First-principles data

## CaLaMgPN4 (I-4)
an estimate of Ce³⁺'s light (PBEsol ΔSCF and a learned potential's force constants) results
estimated Stokes shift for trivalent cerium: 0.32 eV
estimated bandwidth of each component of the Ce³⁺ emission doublet at 300 K: 224 meV

## SrAl2S4 (Cccm)
an estimate of Ce³⁺'s light (r²SCAN+U ΔSCF and a learned potential's force constants) results
estimated Stokes shift for trivalent cerium: 0.07 eV
estimated bandwidth of each component of the Ce³⁺ emission doublet at 300 K: 102 meV

## GdAlO3 (Pnma)
an estimate of Ce³⁺'s light (r²SCAN+U ΔSCF and a learned potential's force constants) results
remark: in a strongly distorted host
estimated Stokes shift for trivalent cerium: 0.31 eV
estimated bandwidth of each component of the Ce³⁺ emission doublet at 300 K: 231 meV

## NaBa$_{4}$Al$_{2}$B$_{8}$O$_{18}$Cl$_{3}$ (P4$_{2}$nm, no. 102)
an estimate of Ce³⁺'s light (PBEsol ΔSCF and a learned potential's force constants) results
estimated Stokes shift for trivalent cerium: 0.31 eV
estimated bandwidth of each component of the Ce³⁺ emission doublet at 300 K: 217 meV